{"formula": "Na2Ni(CO3)(SO4)", "sg": "P2_1/m", "xc": "r2SCAN+U", "calculated smallest valence-to-conduction band separation at the same k-point [eV]": 3.51}
{"formula": "HgZnS2", "sg": "Pna2_1", "xc": "r²SCAN", "hole conductivity effective mass (directional harmonic mean) [m_0]": 0.310}
{"formula": "CaPb2UO6", "sg": "P2_1/c", "xc": "r²SCAN", "electron polaron coupling constant α": 12.4, "mean longitudinal optical phonon energy [meV]": 43}
{"formula": "Zn4B6O13", "sg": "I-43m", "case": "lithium substituting for zinc (Li_Zn)", "xc": "r2SCAN with HSE06 band edges", "remark": "further charges may be stable", "(1−/0) defect level above the top of the valence band [eV]": 1.60, "(1−/0) defect level below the bottom of the conduction band [eV]": 3.87}
{"formula": "Sr2CuO2Cl", "sg": "R-3m", "xc": "r²SCAN", "density-of-states mass of conduction electrons [m_0]": 1.1, "electron effective density of states (Nc) at 300 K [per cm³]": 2.8e+19, "energy difference between the first and second conduction bands [eV]": 1.31, "m_h* [m_0]": 19, "m_h* (DOS) [m_0]": 27, "effective density of states in the valence band at 300 K [per cm³]": 3.5e+21}
{"formula": "AuGaTe2", "sg": "I-42d", "case": "mercury substituting for gallium (Hg_Ga), site fraction 1/8", "xc": "r²SCAN", "unit-cell parameter a [Å]": 6.245, "unit-cell parameter c [Å]": 12.45, "average nearest-neighbor distance at the 4-coordinate dopant site [Å]": 2.807, "volume change per atom [%]": 0.903}
{"formula": "Cs2LiGa3F12", "sg": "R-3m", "xc": "r²SCAN", "absolute value of the nuclear quadrupole coupling constant of lithium [MHz]": 0.0068, "highest ν_NQR(Li) [MHz]": 0.0034, "EFG V_zz (Ga) [×10²¹ V/m²]": -9.32, "EFG asymmetry (Ga)": 0.03, "absolute value of the nuclear quadrupole coupling constant of gallium [MHz]": 38.6, "highest ν_NQR(Ga) [MHz]": 19.3}
{"formula": "Li3PaNp2Te6", "sg": "C2/m", "xc": "r2SCAN+rVV10", "electronic density of states N(E_F) with SO coupling [per eV per atom]": 0.41}
{"formula": "Pb2OClF", "sg": "Cmme", "xc": "r²SCAN", "single-crystal elastic constant C11 [GPa]": 94.1, "single-crystal elastic constant C12 [GPa]": 22.3, "single-crystal elastic constant C13 [GPa]": 22.0, "single-crystal elastic constant C22 [GPa]": 57.2, "single-crystal elastic constant C23 [GPa]": 20.5, "single-crystal elastic constant C33 [GPa]": 77.6}
{"formula": "amorphous Hf0.58Al0.42O1.79", "xc": "r2SCAN+rVV10", "remark": "a learned potential made the glass", "density d [g/cc]": 7.51}
{"formula": "chalcopyrite CuInTe2", "case": "fluorine substituting for tellurium (F_Te), optimal growth conditions for forming the defect", "xc": "r2SCAN+rVV10 with HSE06 band edges", "defect formation energy at mid-gap [eV]": 1.83}
{"formula": "AcCuOsO6", "sg": "P1", "xc": "HSE", "calculated smallest valence-to-conduction band separation at the same k-point [eV]": 1.28}
{"formula": "BaAuZn2Al", "sg": "I4mm", "xc": "r²SCAN", "C_abs/V of a small sphere in water (400–700 nm) [μm²/μm³]": 23, "C_abs/V of a small sphere in water (700–1350 nm) [μm²/μm³]": 3.6}
{"formula": "Pbcn CaNb2O6(010) on R-3 MgTiO3(01-12), fit 2", "xc": "r2SCAN+rVV10 with HSE06 band edges", "VBO (film relative to the substrate) [eV]": -0.781, "CBO (film relative to the substrate) [eV]": -0.763}
{"formula": "NbAt4", "sg": "C2/m", "xc": "r2SCAN+rVV10", "electron occupation of the 4d subshell per niobium atom": 4.1, "centroid of the occupied Nb 4d PDOS (E_VBM = 0) [eV]": -2.59, "electron occupation of the 6p subshell per astatine atom": 5.1, "centroid of the occupied At 6p PDOS (E_VBM = 0) [eV]": -2.56}
{"formula": "HfZnSi", "sg": "Pnma", "xc": "r²SCAN", "CIE 1976 lightness": 77, "a* value": 0.00, "colour coordinate b*": 4, "C*_ab": 4}
{"formula": "C9H15N3O6S", "sg": "P-1", "xc": "r2SCAN+rVV10", "average Bader volume of C [Å³]": 7.9, "average Bader volume of H [Å³]": 3.5, "average Bader volume of O [Å³]": 16.8, "average Bader volume of N [Å³]": 14.1, "average Bader volume of S [Å³]": 24.1}
{"formula": "NaAsS2(001) surface", "sg": "C2/c", "case": "8.2 Å slab", "xc": "GGA-PBEsol", "surface electron affinity [eV]": 4.13}
{"formula": "V3Al", "sg": "P4/mmm", "case": "under biaxial strain of -2.4% in the (100) plane", "xc": "LAK", "N(E) within ~0.2 eV of E_F [states/eV per atom]": 0.748, "mean Fermi velocity ⟨v_F⟩ [10⁵ m/s]": 2.806}
{"formula": "IrO2", "sg": "P42/mnm", "case": "-2% uniaxial strain along [110]", "experiment": "unstrained IrO2 (P42/mnm): volume 10.68 Å³/atom (diffraction)", "xc": "SevenNet-0 (machine-learned potential)", "cell volume per atom [Å^3/atom]": 10.9}
{"formula": "NaTlHgF6", "sg": "P4_2nm", "xc": "r²SCAN", "average Bader volume of Na [Å³]": 8.2, "average Bader volume of Tl [Å³]": 15.4, "average Bader volume of Hg [Å³]": 18.8, "average Bader volume of F [Å³]": 16.5}
{"formula": "Ra2MgWO6", "sg": "Fm-3m", "xc": "r²SCAN", "ρ_calc [g/cc]": 8.97, "decomposition energy ΔE_d (compound minus competing phases) [meV/atom]": -23, "E_coh per atom [eV atom⁻¹]": 5.86}
{"formula": "diamond cubic Si", "sg": "Fd-3m", "case": "indium–arsenic complex (In_Si–As_Si)", "xc": "HSE", "remark": "shallow levels aren't counted", "only stable charge state [e]": 0}
{"formula": "Ta4MoW5", "sg": "P4/mmm", "xc": "r2SCAN+SOC", "formation energy per atom [eV atom⁻¹]": -0.10}
{"formula": "LaNiAl4", "sg": "Pmma", "xc": "r²SCAN", "unscreened plasma energy of the conduction electrons [eV]": 3.18, "lowest principal unscreened plasma frequency [eV]": 2.83, "lowest bulk plasmon energy [eV]": 14.00, "solar absorptance of an opaque sample [%]": 40, "visible transmittance T_vis at a film thickness of 10 nm [%]": 15, "width of the hyperbolic region [eV]": 0.00}
{"formula": "MgNb2O6", "sg": "Pbcn", "case": "W on Nb's site", "xc": "HSE", "remark": "further charges may be stable", "(0/1+) defect level above the top of the valence band [eV]": 3.86, "(0/1+) defect level below the bottom of the conduction band [eV]": 1.45, "(1−/0) defect level above the top of the valence band [eV]": 4.57, "(1−/0) defect level below the bottom of the conduction band [eV]": 0.74, "(3−/1−) defect level above the top of the valence band [eV]": 4.80, "(3−/1−) defect level below the bottom of the conduction band [eV]": 0.51}
{"formula": "Cs4Dy3BiS8(01-18) surface", "sg": "R-3m", "xc": "r²SCAN", "surface formation energy [J m⁻²]": 0.69}
{"formula": "Pb4SnSSe4(11-20) surface", "sg": "R3m", "case": "8.5 Å slab", "xc": "PET-MAD-S 1.6 (machine-learned potential)", "surface formation energy [J m⁻²]": 0.24}
{"formula": "SrPtIn2", "sg": "Cmcm", "xc": "r²SCAN", "density of electronic states at ε_F [per eV per atom]": 0.41}
{"formula": "C4H8N2O6U", "sg": "C2/c", "xc": "r2SCAN+rVV10", "electron band mass [m_0]": 36.00}
{"formula": "GaB3N4", "sg": "Pm", "case": "on the lattice of ScB3N4", "xc": "r²SCAN", "mean nearest-neighbour distance [Å]": 1.562, "average of the 4 shortest interatomic distances from the Ga site [Å]": 1.973}
{"formula": "B6N6H10", "sg": "C2/c", "xc": "r2SCAN+rVV10", "average Bader volume of B [Å³]": 2.5, "average Bader volume of N [Å³]": 17.8, "average Bader volume of H [Å³]": 7.8}